DFT results

AuScS2 (gold scandium sulfide) (R-3m, #166); HSE06 hybrid DFT; calculated E_gap: 2.1 eV
glassy aluminum boron oxide (B/(Al+B) = 0.39); r2SCAN+rVV10 (remark: a learned potential made the glass); density: 2.67 g cm⁻³
TaMnRhPt (Pmmm), spins up-up-down; PBEsol+SOC; net magnetization: 0.2 μB per atom
beta-gallium sesquioxide, defect pair of the hydrogen interstitial and lithium substituting for gallium; HSE06 hybrid DFT; E_bind (positive means attraction) for Li_Ga^{×} + H_i^{•} → (Li_Ga-H_i)^{•}: 0.84 eV; E_bind (positive means attraction) for Li_Ga′ + H_i^{•} → (Li_Ga-H_i)^{×}: 1.14 eV; E_bind (positive means attraction) for Li_Ga′′ + H_i^{•} → (Li_Ga-H_i)′: 1.42 eV
HfTa5Nb4 intermetallic (P4/mmm, #123); r2SCAN meta-GGA; Hf 5d PDOS at E_F (states/eV/Hf atom): 1.18; Ta 5d PDOS at E_F (states/eV/Ta atom): 1.13; Nb 4d PDOS at E_F (states/eV/Nb atom): 1.11
WAs2Te2 (R3m); HSE06 hybrid DFT; p-type Fermi surface complexity factor calculated with the HSE06 hybrid functional: 1.0; m_h* in the lightest direction (HSE06): 0.80 m_e; largest eigenvalue of the HSE06 hole effective mass tensor: 1.00 m_e; min[E_VB1(k) − E_VB2(k)] for the top two valence bands near the VBM (HSE06): 0.84 eV; assured N_v*K* for holes (HSE06): 1.0; assured DOS mass m_d* for holes from HSE06: 0.84 m_e
Rb3PbZn2F9 (rubidium lead zinc fluoride) (P-3m1, #164); r2SCAN meta-GGA; energy above hull (E_hull): 22 meV/atom; cohesive energy E_c: 3.82 eV atom⁻¹; density: 5.25 g cm⁻³; formation energy per atom including spin-orbit coupling: -2.737 eV atom⁻¹
AgCuHgGeS4 (I-4); r2SCAN meta-GGA; F_vib including zero-point energy at 50 K: 32 meV/atom; F_vib including zero-point energy at 100 K: 27 meV/atom; F_vib including zero-point energy at 200 K: 4 meV/atom; F_vib including zero-point energy at 298 K: -28 meV/atom; F_vib including zero-point energy at 600 K: -170 meV/atom; F_vib including zero-point energy at 1000 K: -418 meV/atom
Sr8NbRuO12 (strontium niobium ruthenium oxide) (R-3, #148); r2SCAN meta-GGA; near-Fermi-level density of states (DOS, window half-width ≈ 0.4 eV): 0.132 states/eV per atom; degree of spin polarisation around E_F: -98.62 %; maximum site-projected spin moment: 0.775 Bohr magnetons
Ru4Co intermetallic (Immm, #71); PET-OMat-S (machine-learned potential) (remark: without LO-TO splitting); ω_max(Γ): 227 cm^-1
MnPd3Zn12 (P4/mmm); r2SCAN meta-GGA; Mn 3d PDOS at E_F (states/eV/Mn atom): 0.85; Pd 4d PDOS at E_F (states/eV/Pd atom): 0.15; Zn 3d PDOS at E_F (states/eV/Zn atom): 0.007
FrCaH3 (Pm-3m); r2SCAN meta-GGA (remark: without LO-TO splitting); ω_max(Γ): 957 cm^-1
amorphous Si19As9Sb7Se65; r2SCAN with HSE06's shift (remark: a learned potential made the glass); n at 1550 nm: 2.414
Ca5Bi3O12 (calcium bismuth oxide) (P-62m, #189), neutral vacant calcium site (7-fold site), 40-atom host supercell; r2SCAN meta-GGA; near-Fermi-level density of states (DOS, window half-width ≈ 0.4 eV): 0.003 states/eV per atom
trimagnesium dinitride (Mg3N2) (P-3m1, #164), -3% (11-20) biaxial strain; mBJ; calculated smallest direct gap: 3.200 eV [measured: unstrained Mg3N2 (Ia-3): band gap 2.8 eV]
C32H22Cd2N6O14 (P-1, #2); r2SCAN+rVV10; single-crystal elastic constant C45: 0.2 GPa; single-crystal elastic constant C46: -3.6 GPa; single-crystal elastic constant C56: 2.1 GPa
SrZnO2 (R-3m), at 300 K; r2SCAN meta-GGA; phonon frequency below which 50% of the heat is carried: 55 cm^-1; phonon frequency below which 90% of the heat is carried: 126 cm^-1
Sb(0001) in contact with ZrO2(001) (tetragonal zirconia type); r2SCAN+rVV10 (remark: this method failed a lab check: a work of adhesion's change between two substrates); W_sep: 0.37 J/m2; interfacial work of adhesion (bounded above by 2γ of the metal): 0.37 J/m2
Na5Li3Ti5O14 (P1); HSE06 hybrid DFT; calculated E_gap: 4.9 eV
PrRu2Al10 intermetallic (Cmcm, #63), Mössbauer hyperfine parameters of 99Ru; r2SCAN meta-GGA; Ru isomer shift δ (vs. Ru metal): -0.35 mm/s; quadrupole coupling eQV_zz at the Ru site: 0.18 mm/s; electric field gradient (EFG) V_zz at ruthenium nuclei: 2.32 ×10²¹ V/m²; η of the EFG at Ru: 0.24
C1 Ge5 Si4 (Imm2, #44), -3% (001) biaxial strain; DFT (PBEsol); average volume per atom: 18 Å³ per atom
LuInO3 (lutetium indium oxide) (Imma, #74); DFT (PBEsol); frequency of the lowest Γ-point optical mode (negative values denote imaginary frequencies): -129.6 cm^-1
Fm-3m Pt(100) on Pm-3m CsHgF3(100); r2SCAN+rVV10 with HSE06 band edges (remark: this method failed a lab check: a barrier's change between two metals on one substrate); Φ_Bn: 0.797 eV; Φ_Bp: 1.53 eV
ordered ScTe0.5S0.5 (P6_3/mmc, #194); r2SCAN meta-GGA (remark: doubtful); intrinsic resistivity at 300 K: 38 μΩ cm